DFT results

| compound | symmetry | measured | theory | result |
|---|---|---|---|---|
| strontium palladium hydride (SrPd₂H₃) | Immm, orthorhombic | - | DFT (r2SCAN) | volumetric mass density 7.10 g cm⁻³; cohesive energy 3.29 eV per atom; DOS at the Fermi level 0.138 per eV per atom |
| intermetallic BaLi₅ | P6/mmm, hexagonal | - | DFT (LDA) | E_form 0.03 eV per atom |
| rhenium technetium tin arsenide (ReTc₅Sn₂As₁₂) | P4̄2m, tetragonal | - | hybrid DFT (HSE06) | computed direct band gap 1.01 eV; computed E_g^SOC 0.89 eV |
| zirconium nitride (ZrN₂) | I4/mcm, tetragonal | - | r2SCAN+rVV10 | computed band gap 0.00 eV |
| barium manganese iron arsenide (BaMnFeAs₂) | I4̄m2, tetragonal | - | DFT (PBEsol) | net magnetization 0.23 μ_B/atom |
| radium vanadium tungsten oxide (Ra₂VWO₆) | Fm3̄m, cubic | - | r2SCAN+U | E_form -2.75 eV per atom |
| mercury oxide (Hg₂O) | C2/c, monoclinic | - | DFT (r2SCAN) | cell volume per atom 20.5 Å^3/atom |
| rock-salt RbH | Fm3̄m, cubic | volume 27.50 Å³/atom (diffraction) | PBE+D4 | cell volume per atom 26.6 Å^3/atom |
| intermetallic YPt₂ | Fd3̄m, cubic | volume 18.12 Å³/atom (diffraction) | DFT (PBEsol) | cell volume per atom 18.3 Å^3/atom |
| Ca₃SbH(BH₄)₂ | P2₁, monoclinic | - | a learned potential, harmonic, on a structure that the potential relaxed and DFT didn't | lowest zone-center optical phonon frequency (MLIP, imaginary shown as negative) 55 cm-1; highest zone-centre mode wavenumber from an ML force field neglecting LO/TO splitting 2568 cm-1; lowest cell-doubling zone-boundary phonon frequency (MLIP, imaginary modes shown as negative) 40 cm-1; largest imaginary phonon frequency from a machine-learning potential (given as negative, 0 if none) 0 cm-1; highest phonon wavenumber calculated with a machine-learning force field 2570 cm-1; ⟨ω_ph⟩ (ML potential) 884 cm-1 |
| BaB₂O₄ | Pbca, orthorhombic | BaB2O4 (β, R3c): density 3.85 g/cm³ (single crystal) | DFT (r2SCAN) | volumetric mass density 3.75 g cm⁻³; cohesive energy 6.57 eV per atom |
| RbCdIn2P3 | Ama2 | - | DFT (r2SCAN) | net magnetization 0.00 μ_B/atom |